Calculated properties

With DFT-r2SCAN, we obtain for NaLi5Sn2 (space group R-3m) a density of 3.21 g/cm³, an energy above competing phases of 26 meV/atom, a cohesive energy of 2.31 eV/atom and a states at Fermi level of 0.37 per eV per atom.
Calculations on Al2GeI2 (space group I-4m2) (temperature: 300, bands: hse06, carriers: holes, doping: 19) with perturbation theory (r2SCAN) yield an electronic permittivity, as AMSET was given it of 6.0.
With r2SCAN+rVV10, we obtain for RbGeBr3 (space group Pna2_1) a density of 3.90 g/cm³, an energy above competing phases of -5 meV/atom and a cohesive energy of 3.05 eV/atom.
Calculations on Sc3SnC (space group Pm-3m) with DFT-PBEsol yield a highest zone-centre vibration of the computed cell of 533.0 cm⁻¹, a Poisson's ratio (Hill average) of 0.184, a longitudinal speed of sound in a polycrystal of 6.801 km/s, a transverse speed of sound in a polycrystal of 4.233 km/s and an elastic Debye temperature of 529.7 K.
With DFT-r2SCAN, we obtain for Mn6CuBi6 (space group P-62m) a density of 9.15 g/cm³, a cohesive energy of 2.83 eV/atom and a states at Fermi level of 0.41 per eV per atom.
With WC, we obtain for Mn3PtTe4 (space group C2/m) (spins ferromagnetic) a magnetic moment of 1.28 μB/atom.
Calculations on antifluorite Rb2O (space group Fm-3m) with DFT-PBEsol (remark: without LO-TO splitting) yield a highest zone-center phonon of 175 cm-1.
Calculations on AgCaTeF (space group P4/nmm) with r2SCAN+rVV10 yield a density of 5.98 g/cm³ and a cohesive energy of 4.28 eV/atom.
In the lab, Ti3Sn (P63/mmc) shows a = 5.916, c = 4.764 Å (hexagonal D0_19, literature value) and a density of 6 g/cm³. Calculations on D019 Ti3Sn (space group P6_3/mmc) with DFT-r2SCAN yield a lattice constant a of 5.889 Å, a lattice constant c of 4.749 Å, a density of 6.108 g/cm³ and a mean distance to the nearest neighbour of 2.915 Å.
Calculations on Ti2CSn MAX phase with DFT-PBEsol yield a formation energy of -0.83 eV/atom.
Calculations on FeAl3O6 (space group R3) with r2SCAN+U yield a density of 4.33 g/cm³ and an energy above competing phases of 29 meV/atom.
With r2SCAN+U, we obtain for 3R-AgFeO2 a holes' least distance to the next band, among the states near their edge of 0.00 eV, a hole mass in the lightest direction of 1.69 mₑ, a hole mass in the heaviest direction of 1.80 mₑ and a holes' distance to the next band at their edge of 0.24 eV.